Simulation summary

formula  symmetry  case  method  remark  result  experiment
CaTi2O5  Cmcm  -  r²SCAN  -  shear modulus 53.2 GPa; Young modulus 143 GPa; Poisson's ratio (μ) 0.34; mass per unit volume 3.56 g/cm3; inverse volume compressibility 145 GPa; universal anisotropy index (5G_V/GR + KV/KR − 6) 0.97  -
Mn6O5F7  P1  -  r²SCAN+U  -  energy above the ground-state hull 45 meV/atom; mass per unit volume 4.35 g/cm3  -
SrPtAgGa2  P4/nmm  -  r²SCAN  -  Sr 4d projected DOS at the Fermi level (states/eV per Sr atom) 0.55; Pt 5d projected DOS at the Fermi level (states/eV per Pt atom) 0.25; Ag 4d projected DOS at the Fermi level (states/eV per Ag atom) 0.071; Ga 4s projected DOS at the Fermi level (states/eV per Ga atom) 0.053; Ga 4p projected DOS at the Fermi level (states/eV per Ga atom) 0.62  -
In2BiP  P-4m2  -  r²SCAN  -  theoretical VBM–CBM gap 0.00 eV  -
Ag2ScAlO4  P-3m1  temperature: 300 K  r²SCAN  -  κL 20 W m⁻¹ K⁻¹; monoisotopic lattice thermal conductivity 20 W m⁻¹ K⁻¹; polycrystalline lattice thermal conductivity (100 nm grain size) 13 W m⁻¹ K⁻¹; lattice thermal diffusivity 7.5 mm²/s; CV/V 2.60 MJ/(m³ K); heat-capacity-weighted mean anharmonic linewidth relative to frequency (%) 1.6  -
Sr(SeH)I  P63mc  -  r²SCAN+rVV10  -  energy above the ground-state hull 35 meV/atom; E_coh per atom 3.40 eV per atom; mass per unit volume 3.91 g/cm3; energy of formation including the spin-orbit interaction -1.288 eV per atom  -
Al2(CN2)3  R-3c  Si replacing N  r²SCAN with HSE06 band edges  further charges may be stable  zero-phonon line energy E_ZPL for capture of a hole by the defect with charge -1 3.13 eV; Franck–Condon shift for hole capture at charge -1 0.77 eV; average phonon energy for hole capture in charge state -1 86 meV; lower bound on the HR factor for hole capture at charge -1 9.0; luminescence band maximum for radiative capture of a hole by the defect with charge -1 2.36 eV  -
K4CdAs2  R-3m  -  r²SCAN+rVV10  -  B0 17 GPa  -
La3InGe  Fmmm  -  PBEsol  -  lowest zone-centre optic mode frequency (negative when imaginary) 15.28 cm⁻¹  -
CaSn2S3  I4/mmm  under uniaxial strain of +1.5% in the [100] direction, other dimensions fixed  PET-OMAD-S (machine-learned potential)  -  elastic strain energy 1.606 meV/atom; uniaxial stress (+ tensile, − compressive) 1.431 GPa  -
Zn2Ta2VO8  C2/c  -  HSE06  -  atomic volume 11.4 Å3/atom  -
(100) V2AgO6 surface  P-1  d_slab = 3.5 Å  PBEsol  doubtful  maximum atom-resolved spin moment 0.208 μ_B  -
Sr4TiCoO8  Cmmm  -  PBEsol  -  ΔEf -2.68 eV per atom  -
YInSeS  P-6m2  -  r²SCAN+rVV10  -  magnitude of CQ(S) 1.46 MHz; S NQR frequency ν_NQR (highest line) 0.729 MHz  -
Ti5Co4Rh  P4/mmm  -  r²SCAN  -  net spin moment 0.00 μB per atom  -
Ti2Ta2VB6  Cmmm  -  r²SCAN  -  magnitude of CQ(Ta) 607 MHz; Ta NQR frequency ν_NQR (highest line) 127 MHz; EFG Vzz (V) -4.60 ×10²¹ V/m²; asymmetry parameter of the electric field gradient at V 0.81; magnitude of CQ(V) 5.78 MHz; V NQR frequency ν_NQR (highest line) 1.15 MHz  -
ThAu2  P6/mmm  -  r²SCAN  -  superconducting energy gap 0.017 meV; London penetration depth λL 51 nm; SC coherence length (ξ) 5400 nm; Sommerfeld constant γ including the electron-phonon factor (1 + λ) 5.0 mJ/(K² mol of formula units); sum of the spin-up and spin-down DOS at the Fermi energy 0.51 per eV per atom; unscreened plasma frequency 4.6 eV  -
MnNi7As2Te2  I4/mmm  -  r²SCAN  -  density of states at the Fermi level 0.47 per eV per atom  -
perovskite CaSnO3  -  -  r²SCAN  -  u_rms(Ca) along a at 298 K 0.076 Å; √⟨u_b²⟩ of Ca at 298 K 0.086 Å; 298 K rms displacement ⟨u_c²⟩^(1/2) of calcium atoms 0.080 Å; u_rms(Sn) along a at 298 K 0.053 Å; √⟨u_b²⟩ of Sn at 298 K 0.053 Å; 298 K rms displacement ⟨u_c²⟩^(1/2) of tin atoms 0.055 Å  -
Sr2InF7  P21/c  temperature: 300 K  r²SCAN  -  intragranular κ_lat along the a axis (grain size 100 nm) 1.5 W m⁻¹ K⁻¹; lattice thermal conductivity along the b axis within a single 100 nm grain 1.4 W m⁻¹ K⁻¹; c-axis lattice thermal conductivity of a single 100 nm grain 1.5 W m⁻¹ K⁻¹  -
Li3AuO3  P42/mnm  -  r²SCAN  -  atomic volume 10.6 Å3/atom  volume 10.60 Å³/atom (diffraction)
SrIrCuGe2  I-4m2  -  r²SCAN  -  magnitude of CQ(Cu) 15.2 MHz; Cu NQR frequency ν_NQR (highest line) 7.62 MHz; EFG Vzz (Ge) -7.60 ×10²¹ V/m²; asymmetry parameter of the electric field gradient at Ge 0.83; magnitude of CQ(Ge) 36.0 MHz; Ge NQR frequency ν_NQR (highest line) 5.66 MHz  -
MnPd4CuGa2  P4/mmm  at 3 GPa  r²SCAN  -  electronic density of states near the Fermi level (within about 0.4 eV) 0.349 states/eV per atom; maximum atom-resolved spin moment 3.929 μ_B  -
NbVPt2  P4/mmm  -  r²SCAN  -  Fermi-level DOS including spin-orbit effects 0.54 per eV per atom; binding energy per atom relative to free atoms (SOC included) 5.97 eV per atom  -
Ni9GaGe2  P-3m1  -  HISS  -  theoretical VBM–CBM gap 0.00 eV  -
LiScGeS3  P21/m  -  r²SCAN+rVV10 shifted to the HSE06 gap  -  long-wavelength refractive index 2.71; high-frequency relative permittivity 7.34; refractive index at 589 nm 3.02; static electronic birefringence 0.258; 589 nm birefringence 0.436; optical absorption edge at 1 μm⁻¹ (direct transitions only) 1.96 eV  -
(11-20) GaAl3P3As surface  P3m1  d_slab = 3.9 Å  LDA  doubtful: it includes the strain energy of another functional's geometry  surface energy 0.80 J m⁻²  -
LaYAl2O6  Imm2  at 6 GPa  SevenNet-0 (machine-learned potential)  -  atomic volume 10.5 Å3/atom  -
RhPt2Cu8  C2/m  -  HSE06  -  electronic density of states near the Fermi level (within about 0.4 eV) 0.260 states/eV per atom  -
TlSnSbBr6  P312  -  r²SCAN  doubtful  CBM effective mass 0.58 m0  -
BaCrF6  R-3m  biaxially strained by -1% in the (0001) plane  r²SCAN+rVV10  -  maximum atom-resolved spin moment 1.778 μ_B; elastic strain energy 1.307 meV/atom; average of the two in-plane principal stresses (tension taken as positive) -1.673 GPa  -
KICl2  P63/mmc  -  PBEsol  -  elastic constant C44 -0.05 GPa  -